Simulation summary

O<sub>6</sub>SY<sub>2</sub> in C2/c by r2SCAN → isochoric heat capacity C<sub>V</sub> at T = 50 K 22.5 J/(mol K), isochoric heat capacity C<sub>V</sub> at T = 100 K 66.6 J/(mol K), isochoric heat capacity C<sub>V</sub> at T = 200 K 123.3 J/(mol K), isochoric heat capacity C<sub>V</sub> at T = 298 K 155.7 J/(mol K), isochoric heat capacity C<sub>V</sub> at T = 600 K 198.0 J/(mol K), isochoric heat capacity C<sub>V</sub> at T = 1000 K 214.2 J/(mol K)
Eu<sub>4</sub>MgO<sub>12</sub>Ti<sub>3</sub> in P-1 by r2SCAN → formation energy relative to the convex hull 0.0 meV/atom, cohesive energy E<sub>c</sub> 6.33 eV/atom, total density of states (TDOS) at E<sub>F</sub> 1.01 per eV per atom, unenhanced Sommerfeld coefficient γ 47.8 mJ/(mol K²), calculated density 6.84 g/cm^3
Br<sub>2</sub>Cl<sub>3</sub>NNd<sub>2</sub>Pr<sub>2</sub> in C2/m by r2SCAN+rVV10 → formation energy relative to the convex hull 4 meV/atom, total density of states (TDOS) at E<sub>F</sub> 0.04 per eV per atom, unenhanced Sommerfeld coefficient γ 1.0 mJ/(mol K²), calculated density 5.42 g/cm^3
Ni<sub>2</sub>Si<sub>3</sub> in P6<sub>3</sub>/mmc by PBEsol+DMFT → γ 3.270 mJ/(mol K²)
Si<sub>4</sub>Yb<sub>5</sub> in Pnma by r2SCAN → formation energy relative to the convex hull 0.0 meV/atom, cohesive energy E<sub>c</sub> 3.91 eV/atom, total density of states (TDOS) at E<sub>F</sub> 2.20 per eV per atom, unenhanced Sommerfeld coefficient γ 46.71 mJ/(mol K²), calculated density 7.76 g/cm^3, ΔH<sub>f</sub> (incl. SOC) -0.746 eV/atom [lab value: formation enthalpy = -478.8 kJ/mol (298 K, Knudsen effusion mass spectrometry and weight loss)]
Al(OH)<sub>2</sub>Cl·2H<sub>2</sub>O in C2/c by r2SCAN+rVV10 → isochoric heat capacity C<sub>V</sub> at T = 50 K 25 J/(mol K), isochoric heat capacity C<sub>V</sub> at T = 100 K 60 J/(mol K), isochoric heat capacity C<sub>V</sub> at T = 200 K 120 J/(mol K), isochoric heat capacity C<sub>V</sub> at T = 298 K 160 J/(mol K), isochoric heat capacity C<sub>V</sub> at T = 600 K 214 J/(mol K), isochoric heat capacity C<sub>V</sub> at T = 1000 K 241 J/(mol K)
Au<sub>6</sub>BiSn in Pmm2 by r2SCAN → formation energy relative to the convex hull 61 meV/atom, cohesive energy E<sub>c</sub> 3.24 eV/atom, total density of states (TDOS) at E<sub>F</sub> 0.32 per eV per atom, unenhanced Sommerfeld coefficient γ 6.00 mJ/(mol K²), calculated density 15.32 g/cm^3, ΔH<sub>f</sub> (incl. SOC) 0.057 eV/atom
CaGa<sub>6</sub>Sc<sub>5</sub> in C2/m by r2SCAN → formation energy relative to the convex hull 69 meV/atom, cohesive energy E<sub>c</sub> 3.86 eV/atom, total density of states (TDOS) at E<sub>F</sub> 0.49 per eV per atom, unenhanced Sommerfeld coefficient γ 14.0 mJ/(mol K²), calculated density 4.88 g/cm^3